Calculated properties

compound & symmetry & system & functional & remark & result & expt. \\
\hline
indium gallium nitride (InGa3N4) & P-4m2 & +1.5% axial strain in the [100] direction & HSE06 hybrid DFT & - & calculated energy band gap 1.98 eV & InGa3N4 (alloy, P63mc): band gap 2.55 eV (film, 105 nm, 295 K, optical transmission) \\
yttrium manganese palladium oxide (Y2MnPdO6) & P2_1/c & - & r²SCAN+U & - & vibrational Helmholtz energy A_vib at 50 K 61 meV per atom; vibrational Helmholtz energy A_vib at 100 K 60 meV per atom; vibrational Helmholtz energy A_vib at 200 K 51 meV per atom; vibrational Helmholtz energy A_vib at 298 K 34 meV per atom; vibrational Helmholtz energy A_vib at 600 K -54 meV per atom; vibrational Helmholtz energy A_vib at 1000 K -228 meV per atom & - \\
CoS2O6F2 (cobalt(II) fluorosulfate) & P-3 & at 300 kelvin & r²SCAN+U+rVV10 & - & median mean free path of heat carriers 12 nm; median heat-carrier speed 2.5 km s⁻¹; median lifetime of heat-carrying phonons 4.7 ps & - \\
terbium iridium germanide (Tb3Ir2Ge3) & Cmcm & - & r2SCAN meta-GGA & - & Tb 5d orbital occupancy per atom 2.1; centroid of the occupied Tb 5d PDOS (EF = 0) -2.60 eV; Ir 5d orbital occupancy per atom 8.1; centroid of the occupied Ir 5d PDOS (EF = 0) -2.79 eV; Ge 4s orbital occupancy per atom 1.4; centroid of the occupied Ge 4s PDOS (EF = 0) -9.03 eV & - \\
Nb2Be17 & P63/mmc & - & r2SCAN meta-GGA & - & atomic volume 8.9 Å³ per atom & - \\
silver copper indium fluoride (AgCuInF6) & C2/c & (001) surface, outermost layer a half layer of Ag, subsurface F & r2SCAN meta-GGA & - & outward shift δz of outer Ag atoms with respect to mid-slab -0.50 Å & - \\
platinum sulfide (Pt5S) & C2/m & - & GGA-PBEsol & - & B0 233 GPa & - \\
RbCr2Cl6 & P-31m & - & r²SCAN+U+rVV10 & - & Rb 4p orbital occupancy per atom 6.0; Rb 4p-band center vs. VBM (occupied states) -11.08 eV; Cr 3d orbital occupancy per atom 4.5; Cr 3d-band center vs. VBM (occupied states) -3.43 eV; Cl 3p orbital occupancy per atom 5.5; Cl 3p-band center vs. VBM (occupied states) -4.24 eV & - \\
YCN2F & P2_1/m & - & r2SCAN meta-GGA & - & average QTAIM atomic volume of Y 12.6 Å³; average QTAIM atomic volume of C 5.4 Å³; average QTAIM atomic volume of N 15.2 Å³; average QTAIM atomic volume of F 12.3 Å³ & - \\
intermetallic CaMg8Ni4(211) surface & I4/mmm & spin-paired calculation & r2SCAN meta-GGA & - & E_surf 1.02 J m-2 & - \\
2H-molybdenum disulfide & P6_3/mmc & Ni replacing Mo (Ni_Mo) & HSE06 hybrid DFT & The perfect crystal gains by a distortion that a defect or a carrier set off in another calculation, so it is probably unstable at 0 K, and these numbers are for the undistorted form & zero-phonon line for electron capture in charge state 0 0.82 eV; reorganization energy for electron capture by the q = 0 defect 0.07 eV; free-to-bound emission peak (radiative electron capture, initial q = 0) 0.75 eV; luminescence band width at 300 K for capture of an electron by the defect with charge 0 0.14 eV & - \\
cesium potassium neptunium oxide (Cs2KNpO4) & P2/m & - & r2SCAN meta-GGA & - & atomic volume 20.5 Å³ per atom & - \\
K4ICl3 & Pm-3m & - & GGA-PBEsol & - & formation energy -1.85 eV per atom & - \\
Ca2GeSiN4 & I-4 & vanadium replacing Ge & r²SCAN with HSE06 band edges & - & zero-phonon transition energy for hole capture by the q = 0 defect 2.84 eV; E_rel (h⁺ capture at q = 0) 1.02 eV; mean phonon energy ħω for hole capture at q = 0 68 meV; classical barrier ΔEb for non-radiative hole capture in the 0 charge state 0.80 eV; Eem (radiative h⁺ capture, initial charge 0) 1.81 eV; emission FWHM at 300 K for hole capture in charge state 0 0.67 eV & - \\
intermetallic Ti5Mn4Au & P4/mmm & - & r2SCAN meta-GGA & - & plasma frequency ωp 3.60 eV; rms band velocity at the Fermi level 3.14 ×10⁵ m/s; figure of merit ρ0λ 13.2 ×10⁻¹⁶ Ω m²; ħω_p,min 3.32 eV; largest principal value of ωp 3.73 eV; resistivity–mean free path product along the best axis 12.2 ×10⁻¹⁶ Ω m² & - \\
intermetallic MgLu3Y2 & P4/mmm & at the lattice parameters of MgLa3Y2 & GGA-PBEsol & - & average nearest-neighbor distance 3.493 Å; mean bond length between the Lu site and its 12 nearest neighbours 3.565 Å & - \\